First-principles data

HSE06, on the structure from r2SCAN+U, of the electrons alone, at long wavelengths run on monoclinic Na4SrFe3P4O16 (space group Pm) finished: refractive index = 1.661, birefringence = 0.026
r2SCAN meta-GGA run on NdScO3 (space group Pnma), on the r2SCAN+rVV10 structure (remark: of the electrons alone, at long wavelengths) finished: refractive index = 2.13, birefringence = 0.0545; vs experimental value: NdScO3 (Pnma): refractive index 2.15 (film, ellipsometry at 400 nm)
GGA-PBEsol run on orthorhombic Ti4BaO9 (space group Pmmn) (remark: of the electrons alone, at long wavelengths) finished: refractive index = 2.40, birefringence = 0.0783; vs experimental value: refractive index 2.41 (orthorhombic, at 589 nm, middle principal value)
r2SCAN+D3 run on perovskite BaZrS3 (space group Pnma) (remark: of the electrons alone, at long wavelengths) finished: refractive index = 2.88, birefringence = 0.0234